First-principles data

r2SCAN gives theta-Al2Cu an elastic stiffness coefficient c33 of 203.6 GPa, an elastic stiffness coefficient c44 of 29.39 GPa, a Poisson's ratio ν_H in the Hill approximation of 0.330, a speed of sound (longitudinal, polycrystalline) of 6.178 km s⁻¹, a transverse acoustic velocity v_T in polycrystalline form of 3.114 km s⁻¹ and an elastic-constant Debye temperature T_D of 427.4 K. Measurements on it find a Poisson's ratio of 0.34 (4.2 K, ultrasonic pulse-echo) and a Debye temperature of 402 K (single crystal, from elastic constants, pulse-echo-overlap elastic constants at 4.2 K).

r2SCAN predicts that Ni5SnB in P4/mmm has a real permittivity ε′ at 633 nm of -2.2 and an imaginary part of the dielectric constant at a wavelength of 633 nm of 26.

r2SCAN predicts that Zr2SbP in P6_3/mmc (remark: without LO-TO splitting) has a top zone-centre optical mode of 369 1/cm.

PBE0 gives a vacancy–Na defect pair (V_Ca–Na_Ca) in α-CaF2 (remark: Na_Ca–v_Ca(-3) may not be converged) an ε(−2/−3) − E_v of 3.13 eV.

vdW-DF gives TaAgPtZn in I-4m2 a calculated band gap of 0.0 eV.

r2SCAN predicts that Y3InO6 in Cmc21 (at 600 K) has a single-grain lattice thermal conductivity κ_l (a axis, 100 nm grain) of 1.8 W m-1 K-1, a b-axis lattice thermal conductivity of a single 100 nm grain of 1.5 W m-1 K-1 and a c-axis lattice thermal conductivity of a single 100 nm grain of 2.1 W m-1 K-1.

HSE06 gives Hg5I2 in C2/m a calculated smallest valence-to-conduction band separation at the same k-point of 1.05 eV, a calculated E_gap with SO coupling of 0.49 eV and a calculated minimum direct band gap with spin-orbit coupling of 0.90 eV.

r2SCAN predicts that NbNiIn in I4mm has an imaginary part of the dielectric constant due to interband transitions at 0.5 eV of 41, an imaginary part of the dielectric constant due to interband transitions at 0.75 eV of 23, an imaginary part of the dielectric constant due to interband transitions at 1 eV of 23, an imaginary part of the dielectric constant due to interband transitions at 1.25 eV of 27, an imaginary part of the dielectric constant due to interband transitions at 1.5 eV of 21 and an imaginary part of the dielectric constant due to interband transitions at 2 eV of 23.

r2SCAN+U predicts that FeTiO3F in Pc has a magnetic moment of 0.0 Bohr magnetons per atom.

r2SCAN gives ZrPdZn2 in Pmmn an absolute value of the nuclear quadrupole coupling constant of palladium of 75.3 MHz, a highest NQR transition frequency for Pd of 21.0 MHz, an electric field gradient V_zz at Zn of 1.22 ×10²¹ V/m², a η_Q(Zn) of 0.81, an absolute value of the nuclear quadrupole coupling constant of zinc of 3.60 MHz and a highest NQR transition frequency for Zn of 0.982 MHz.

r2SCAN+U+rVV10 gives V2Br5Cl in P1 a paramagnetic Curie–Weiss temperature of -135 K.

HSE06 predicts that AgInSeS in Cc (carriers: holes) has a m_h* in the lightest direction (HSE06) of 0.41 m₀, a HSE06 hole effective mass along the heaviest direction of 0.91 m₀, an assured valence-band density of states effective mass at the HSE06 level of 0.62 m₀, a N_v*K* for holes (HSE06) of 1.0, an assured valence-band Fermi surface complexity factor N_v*K* from HSE06 of 1.0 and a minimum vertical separation between the two highest valence bands near the VBM (HSE06) of 0.09 eV.